Calculated properties

- praseodymium zirconium fluoride PrZr₃F₁₅ (space group #160): r2SCAN (remark: 4f levels left out) energy above the convex hull 16 meV/atom, volumetric mass density 4.26 g/cm^3
- Sr2PtZn4Ge3 (space group P-4m2): r2SCAN volumetric mass density 7.09 g/cm^3
- rubidium zinc phosphide RbZn₄P₃ (space group #123): G0W0 from r²SCAN calculated smallest vertical QP gap minus fundamental QP gap (G₀W₀ without e–h interaction) 0.00 eV
- Ag2Ge4O9 (space group Pca21): r2SCAN ΔHf -1.4 eV atom⁻¹
- calcium nickel nitride Ca₂NiN₂ (space group #12), +1% [010] uniaxial strain: r2SCAN D(E) averaged from about 0.2 eV below to about 0.2 eV above EF 0.243 states/eV per atom
- double perovskite Ca₂GaTaO₆, negative charge carriers (e⁻): HSE06 with spin–orbit coupling thermoelectric power (TEP) at 900 K with doping of 1e+18 per cubic centimetre -793 μV/K, thermoelectric power (TEP) at 900 K with doping of 1e+19 per cubic centimetre -595 μV/K, thermoelectric power (TEP) at 900 K with doping of 1e+20 per cubic centimetre -397 μV/K, thermoelectric power (TEP) at 900 K with doping of 1e+21 per cubic centimetre -207 μV/K
- lanthanum iridium antimonide La₆Ir₃Sb (space group #11): r2SCAN closest La–Ir contact distance 2.79 Å, closest La–Sb contact distance 3.32 Å
- nickel vanadium oxide NiVO₃ (space group #2): r²SCAN+U root mean square displacement (RMSD) of Ni along the crystallographic a axis at 298 K 0.062 Å, root-mean-square displacement of nickel atoms along b at 298 K 0.065 Å, rms displacement of Ni along c at 298 K 0.067 Å, root mean square displacement (RMSD) of V along the crystallographic a axis at 298 K 0.059 Å, root-mean-square displacement of vanadium atoms along b at 298 K 0.059 Å, rms displacement of V along c at 298 K 0.060 Å
- strontium magnesium antimonide Sr₂MgSb₂ (space group #36): HSE06 with spin–orbit coupling intrinsic a-axis thermopower at 600 K -680 μV/K, intrinsic a-axis thermopower at 900 K -482 μV/K, Seebeck coefficient Sc of the undoped material at 600 K 136 μV/K, Seebeck coefficient Sc of the undoped material at 900 K 81 μV/K
- C₁₂H₁₆N₄O₆S (space group #4): r²SCAN+rVV10 average volume per atom 9 Å³ per atom
- calcium vanadium oxide Ca₂VO₃ (space group #71): r²SCAN+U one-dimensional rms displacement of Ca atoms at 298 K 0.066 Å, one-dimensional rms displacement of V atoms at 298 K 0.066 Å, one-dimensional rms displacement of O atoms at 298 K 0.073 Å
- chalcopyrite-type zinc germanium diphosphide, antimony on the germanium site (Sb_Ge): HSE06 transition level ε(1+/0) measured from the VBM 1.60 eV, transition level ε(1+/0) measured down from the CBM 0.29 eV, transition level ε(0/1−) measured from the VBM 1.78 eV, transition level ε(0/1−) measured down from the CBM 0.11 eV
- ThSc₃Ru₄ intermetallic (space group #166): r2SCAN C_abs/V of a small sphere in water (400–700 nm) 12 μm²/μm³, C_abs/V of a small sphere in water (700–1350 nm) 4.3 μm²/μm³
- Sn2Si (space group P-3m1): r2SCAN ΔHf 0.2 eV atom⁻¹
- YRhPO (space group P4/nmm): PBEsol lowest q = 0 optical phonon frequency ν_opt (minus sign if imaginary) 63.37 cm-1, 300 K lattice-scattering resistivity in the basal plane 34.73 uOhm cm, e-ph resistivity at room temperature (I ∥ c) 1580 uOhm cm, λe-ph 0.550, electron mean free path at room temperature 4.607 nm
- Cd(SO2)2(AsF6)2 (space group Fdd2): r2SCAN 4d-projected electron count per Cd site in the occupied bands 10, occupied Cd 4d band centre relative to the VBM -5.80 eV, 4s-projected electron count per As site in the occupied bands 0.6, occupied As 4s band centre relative to the VBM -9.39 eV, 4p-projected electron count per As site in the occupied bands 0.9, occupied As 4p band centre relative to the VBM -5.46 eV
- C12H12Ag2CoN8 (space group P-421c): r²SCAN+rVV10 energy above the convex hull 195 meV/atom, cohesive energy (E_coh) 4.85 eV atom⁻¹, volumetric mass density 2.38 g/cm^3
- Mg₆Pd₂Cu intermetallic (space group #164): r2SCAN ΔHf -0.3 eV atom⁻¹
- WTi₅Al₂ intermetallic (space group #115): PET-OMat-S (machine-learned potential) G_VRH 43.04 GPa, VRH-averaged elastic modulus E 115.8 GPa, c11 206.0 GPa, c12 92.97 GPa, c13 69.34 GPa, c33 251.9 GPa
- SrSn6Bi2 (space group C2/m): r²SCAN+rVV10 N(EF) 0.33 per eV per atom
- NiZrSe2 (space group P2/m): r2SCAN wavelength of the dip in R(λ) 490 nm, reflectance R(λ_dip) 39 %
- Cd0.893Mg0.107SiAs2 (space group I-42d), random alloy: r2SCAN average volume per atom 24 Å³ per atom
- CuAu-ordered copper aluminium disulphide: r2SCAN average volume per atom 18 Å³ per atom; vs experimental value: CuAlS2 (I-42d): volume = 18.38 Å³/atom (diffraction)
- Ca2PH (space group P-3m1): PBEsol calculated band gap 0.6 eV